| Compound | Space group | System | Theory | Remark | Volume [Å^3/atom] | measured |
|---|---|---|---|---|---|---|
| Y₃ZnGa₂ | #123 | - | DFT-PBEsol | - | 21.8 | - |
| NiRhRuO6 | P-31c | - | r²SCAN+U | - | 10.5 | - |
| Ba₃P₂ | #164 | - | r²SCAN+rVV10 | - | 35.2 | - |
| (AsF₃)(BF₃) | #1 | - | r²SCAN+rVV10 | - | 13.8 | - |
| Mg₂PH | #166 | - | DFT (r2SCAN) | - | 20.4 | - |
| AgBr | P42/mnm | - | PET-MAD-S 1.6 (machine-learned potential) | doubtful: it relaxed to a cell whose proportions differ from the given one's by over 8% | 30.2 | AgBr (Fm-3m): volume = 24.07 Å³/atom (diffraction) |
| Fr2CsK3Cl6 | C2/m | - | PET-MAD-S 1.6+D3(BJ) (machine-learned potential) | - | 36.8 | - |
| Ba2CuSi2O7 | C2/c | - | DFT (r2SCAN) | - | 15.0 | Ba2CuSi2O7 (P-421m): volume = 15.19 Å³/atom (diffraction) |
| V2CrRuN4 | P3m1 | - | PET-OMAD-S (machine-learned potential) | - | 8.5 | - |
| Cu₃PS₄ | #121 | ISPIN = 1 | r²SCAN+rVV10 | - | 16.9 | Cu3PS4 (Pmn21): volume = 17.52 Å³/atom (diffraction) |
| Sc₂C | #166 | - | DFT-PBEsol | - | 17.3 | - |
| LiDyS2 | R-3m | - | DFT (r2SCAN) | - | 20.4 | - |